DFT results

With r2SCAN meta-GGA, we obtain for Rb2YbBeI6 (space group Cmc21) (temperature: 300) a largest principal value of the r2SCAN BTE lattice thermal conductivity tensor at 300 K of 0.25 W/mK, an average LTC at 300 K excluding isotope scattering, from r2SCAN Boltzmann transport calculations of 0.22 W/mK, a four-phonon contribution to the total scattering rate of heat-carrying phonons at 300 K (BTE, r2SCAN) of 18 %, a phonon MFP at 50% of cumulative κ_L at 300 K from the Boltzmann transport equation with r2SCAN of 10.7 nm, a r2SCAN-BTE κ_l ∥ a at 300 K of 0.22 W/mK and a r2SCAN lattice thermal conductivity κ_L in the b direction at 300 K from the phonon Boltzmann equation of 0.20 W/mK. With r2SCAN meta-GGA, we obtain for rhombohedral Ca₃Ir₃ZnGe₄ (space group R3m, #160) (non-spin-polarized) a crystal density of 7.95 g/cm3, an E_coh per atom of 4.69 eV per atom and a density of states at the Fermi energy of 0.34 per eV per atom. Calculations on monoclinic YTi₂O₅F (space group P2₁/m, #11) with HSE06 hybrid DFT yield a computed minimum direct energy gap of 5.00 eV. Calculations on BaPdF6 (space group R-3m) with r²SCAN+rVV10 yield a computed bandgap energy of 2.51 eV. Calculations on Sr-åkermanite (Sr₂MgSi₂O₇) (space group P-42₁m, #113) with r2SCAN meta-GGA yield an average volume per atom of 13.8 Å³/atom. In experiments on it, the volume is 13.81 Å³/atom (293 K, diffraction). Calculations on ZrTiNi2P2 (space group P21/m) with r2SCAN meta-GGA yield a crystal density of 6.66 g/cm3, a decomposition energy (negative if stable) of 45 meV per atom, an E_coh per atom of 5.56 eV per atom and a density of states at the Fermi energy of 0.51 per eV per atom. Calculations on monoclinic K₂Ti₅O₈N₂ (space group Cm, #8) with r²SCAN+rVV10 yield a bulk modulus of 89 GPa. Calculations on orthorhombic CsAuS (space group Cmcm, #63) with DFT (PBE) yield a crystal density of 5.51 g/cm3, a decomposition energy (negative if stable) of -21 meV per atom and an E_coh per atom of 3.08 eV per atom. Calculations on NaAg3Te4 (space group Pnma) with HSE06 hybrid DFT yield a computed bandgap energy of 0.99 eV. With HSE06 hybrid DFT, we obtain for monoclinic K₂C₂O₅ (space group P2₁, #4) a computed bandgap energy of 7.01 eV. Calculations on orthorhombic TaVW₂ (space group Pmmm, #47) with rSCAN (remark: doubtful: it includes the strain energy of another functional's geometry) yield a formation enthalpy of -0.06 eV per atom. With DFT (PBE), we obtain for monoclinic Pb₂CdF₆ (space group P2₁/c, #14) a net spin moment of 0.00 μB per atom. Calculations on CsInO (space group R3m) with r2SCAN meta-GGA yield a high-frequency relative permittivity of 6.87. Calculations on scheelite CaWO₄ with RPBE yield a computed bandgap energy of 4.03 eV. With r²SCAN+rVV10, we obtain for monoclinic P₂TeO₇ (space group P2₁, #4) a wavenumber of the most intense infrared band in the 770–1250 cm⁻¹ region of 966 cm⁻¹, a fraction of the full-spectrum IR intensity in the strongest line between 770 and 1250 cm⁻¹ of 18 %, an IR intensity of the strongest mode between 770 and 1250 cm⁻¹ of 2101 km/mol per formula unit and a summed intensity of all IR-active modes within 770–1250 cm⁻¹ per unit volume of 57.89 km/mol per Å³. With DFT (PBEsol), we obtain for MgHgS2 (space group P-4m2) a θ_D^el of 210.9 K. With r2SCAN meta-GGA, we obtain for tetragonal GaAl₂N₃ (space group I4/mmm, #139) (-2.25% isotropic strain within the (100) plane) a strain-induced change in total energy of 19.25 meV per atom and a ⟨σ_∥⟩ (tension positive) of -16.41 GPa. Calculations on alpha-Ti (-3.6% (0001) biaxial strain, out-of-plane dimension fixed) with GFN1-xTB (tight binding) yield a frequency of the lowest Γ-point optical mode (negative values denote imaginary frequencies) of 152.4 cm⁻¹. Calculations on bulk Janus 3R-MoSeS with r²SCAN+rVV10 yield an average volume per atom of 19.2 Å³/atom. Calculations on LiCrV6O8 (space group C2/m) with HSE06 hybrid DFT yield a HSE06 band gap of 2.16 eV. Calculations on AuAlO2 (space group I41/a) with r²SCAN+rVV10 yield a formation enthalpy of -1.69 eV per atom. With r2SCAN meta-GGA, we obtain for rhombohedral KCu₄P₂ (space group R-3m, #166) a crystal density of 5.10 g/cm3, a decomposition energy (negative if stable) of -9 meV per atom, an E_coh per atom of 3.58 eV per atom and a density of states at the Fermi energy of 0.23 per eV per atom. With PBEsol+DMFT at 600 K with a fixed double counting, we obtain for FeIrGe (space group F-43m) (double counting: fixed, kelvin: 600) a DMFT magnetic-ion character of the band-edge states (lesser of the two edge values, 0 if there is no gap or a broad band defines it) of 0.0 %. With r2SCAN meta-GGA, we obtain for hexagonal TaB₂ a crystal density of 12.30 g/cm3, an E_coh per atom of 7.46 eV per atom and a density of states at the Fermi energy of 0.31 per eV per atom. Experiment gives it a density of 12.58 g/cm³ and a cohesive energy of 502.9 kcal/mol (derived from the formation enthalpy).